Formula, Space group, System, Functional, Remark, ρ(300 K) [μΩ-cm], lab value
B1 ScAs, -, -, r2SCAN meta-GGA, -, 18, "resistivity = 219 μΩ cm (powder, 300 K, four-lead)"
WCo2B4, Immm, -, r2SCAN meta-GGA, -, 10, -
orthorhombic Mo2Ru3Cu2Rh, "Amm2, orthorhombic", -, r2SCAN meta-GGA, -, 27, -
cubic TaPtCu4, "F-43m, cubic", -, r2SCAN meta-GGA, -, 48, -
TaAs, Immm, on the lattice of TaSi, DFT (PBEsol), -, 36, "unstrained TaAs (I41md): resistivity = 35 μΩ cm (single crystal, 300 K)"
cubic Ti2C, -, -, r2SCAN meta-GGA, -, 27, -
rhombohedral Hf5Al2C3, "R-3m, rhombohedral", -, r2SCAN meta-GGA, -, 19, -
orthorhombic ordered NbAs0.5P0.5, "Imm2, orthorhombic", -, r2SCAN meta-GGA, doubtful, 27, -